DFT results

- Ba2SiH6 (space group P3m1): r²SCAN crystallographic density D_x 3.51 g/cm³, cohesive energy E_c 2.95 eV atom⁻¹
- B1 SrO, ε_biax = +0.5% in the (111) plane: GGA-PBEsol hole effective mass m_h* harmonically averaged over directions 0.803 m_e, E(ε) − E(0) 0.420 meV per atom, mean in-plane normal stress in the tension-positive convention 0.919 GPa
- Mg2Mn3ReO8 (space group C2/m): r²SCAN volume 11 Å³ per atom
- Ga3P2Sb (space group I-4m2): GGA-PBEsol lowest optical phonon frequency at Γ (imaginary shown as negative) 60.33 cm^-1, lattice thermal conductivity (κ_xx + κ_yy + κ_zz)/3 at 300 K 20.68 W/mK, lattice thermal conductivity perpendicular to the c axis at 300 K 24.46 W/mK, isotropic average of the lattice thermal conductivity tensor at 300 K in the absence of isotopic disorder 21.39 W/mK
- FeAuSe2 (space group Pna21): r²SCAN volume 24 Å³ per atom
- DyPd2Ga (space group Pnma): GGA-PBE volume 19 Å³ per atom
- GeSi2O6 (space group C222), uniaxial strain ∥ [010]: +3%: LAK average electron effective mass 0.51 m_e
- AlHF2 (space group C2): r²SCAN+rVV10 ΔH_f -2.6 eV atom⁻¹
- Ba2CdPtO4 (space group P4/mmm): r²SCAN ΔH_f -1.8 eV atom⁻¹
- RbBr2F (space group P4/nmm): r²SCAN total magnetic moment per atom 0.0 μB per atom
- GdLu2ScAl4 (space group P4/mmm): r²SCAN E_hull (compound itself excluded from the hull) 35 meV per atom
- Ca3Zn4Ga7 (space group Immm): r²SCAN volume 19 Å³ per atom
- La4PdTl12 (space group P4/mmm): r²SCAN ΔH_f -0.4 eV atom⁻¹
- Zn7Ga2H2Te9 (space group Amm2): r²SCAN with spin-orbit coupling valley splitting at the valence band maximum (r2SCAN) 0.000 meV
- PtSi2As2 (space group P21): a learned potential, harmonic, on a structure that the potential relaxed and DFT didn't lowest Γ-point optical phonon frequency from a machine-learned potential (negative if imaginary) 102 cm^-1, maximum phonon frequency at Γ from a machine-learned interatomic potential (no NAC) 454 cm^-1, MLIP-predicted frequency of the softest cell-doubling mode (negative for an unstable mode) 67 cm^-1, imaginary soft-mode frequency from an ML potential (most negative value, 0 if none) 0 cm^-1, MLIP maximum phonon frequency 461 cm^-1, average phonon frequency from a machine-learning interatomic potential 249 cm^-1
- 2H-CuInO2: GGA-PBEsol (remark: without LO-TO splitting) ω_max(Γ) 710 cm^-1 [observed: CuInO2 (3-layer polytype, R-3m): highest zone-centre phonon = 678 cm⁻¹ (powder, Raman)]
- NaCaAgO2 (space group I4mm): LAK volume 15 Å³ per atom
- Mg2SbN3 (space group P42/mnm), ion: Mg, by: vacancy, directions: 1: a learned potential (on structures that it relaxed and DFT didn't) ML-potential V_Mg hopping barrier E_mig for the easiest percolating pathway 1.29 eV
- Ag2I3Br4 (space group R-3m): vdW-DF3-opt2 crystallographic density D_x 5.15 g/cm³, E_hull (compound itself excluded from the hull) 22 meV per atom, total DOS at the Fermi energy 0.59 per eV per atom
- ScZrAs4 (space group Pmn21): r²SCAN ΔH_f -0.9 eV atom⁻¹
- ordered Cs0.5Li0.5N3 (space group Cmcm): G₀W₀@r²SCAN (with r²SCAN's spin-orbit coupling added) calculated spin-orbit-corrected G0W0 minimum direct gap 6.87 eV, calculated energy difference between the lowest direct and fundamental quasiparticle gaps (G₀W₀ including spin–orbit coupling) 0.06 eV
- BaGaH4F (space group R3): at 0 K, r²SCAN largest linear electro-optic coefficient at constant strain 1.46 pm/V, maximum clamped electro-optic figure of merit n³r 8.5 pm/V, maximum clamped n³r/ε (ε along the applied field) 0.92 pm/V
- MgZnCd2O4 (space group P-4m2), 1/1 superlattice: SevenNet-0 (machine-learned potential) ΔH_f -1.5 eV atom⁻¹
- double perovskite Cs2NaBiCl6: HSEsol calculated min. direct gap 4.79 eV, calculated fundamental gap including spin–orbit effects 3.69 eV, crystallographic density D_x 3.73 g/cm³, E_hull (compound itself excluded from the hull) -5 meV per atom [observed: optical gap = 3.42 eV (UV-vis absorption)]
- Sc2PdPt (space group Fm-3m): r²SCAN spectral bandwidth of optical hyperbolicity 0.00 eV, metric chroma (C*) 34, CIELAB lightness 74, red–green coordinate a* 1, CIELAB b* 34, lowest of the three principal plasma energies 6.07 eV
- AlHfCN (space group R3m): MACE-MPA-0 (machine-learned potential) lowest optical phonon frequency at Γ (imaginary shown as negative) 164.2 cm^-1
- Lu2ScPd3As3 (space group Amm2): a learned potential, quasi-harmonic to first order, on a structure that the potential relaxed and DFT didn't average linear thermal expansion coefficient at 300 K (machine-learning potential) 12.6 ppm/K, average coefficient of linear thermal expansion between 300 and 1000 K from a machine-learned interatomic potential 13.0 ppm/K, average Grüneisen parameter at 300 K from a machine-learning potential 2.15, α_V K_T (300 K, ML potential) 4.80 MPa/K, axial thermal expansivity along a at T = 300 K using a machine-learned force field 9.0 ppm/K, linear thermal expansivity parallel to b at T = 300 K (machine-learned force field) 12.8 ppm/K
- KSnP (space group P63mc): HSE calculated band gap 1.5 eV
- BeCN2 (space group Pnma): r²SCAN+rVV10 volume 8 Å³ per atom
- rocksalt ScAs (space group Fm-3m): GGA-PBEsol Drude ħω_p (rms average over x, y and z) 3.141 eV, mean ρ_0 × λ over crystal directions 37.11 10⁻¹⁶ Ω m², ν_VRH 0.241, polycrystalline longitudinal elastic wave velocity v_l 5.830 km s⁻¹, speed of sound (shear waves, polycrystal) 3.406 km s⁻¹, Debye temperature Θ_D from the average sound velocity 415.8 K
- GaI2Br (space group C2/m): optB86b-vdW volume 40 Å³ per atom
- Ra2BiNbO6 (space group I4/m): r²SCAN mean LO-phonon energy E_LO 68 meV, high-frequency dielectric constant ε_∞ used in the polaron model 5.45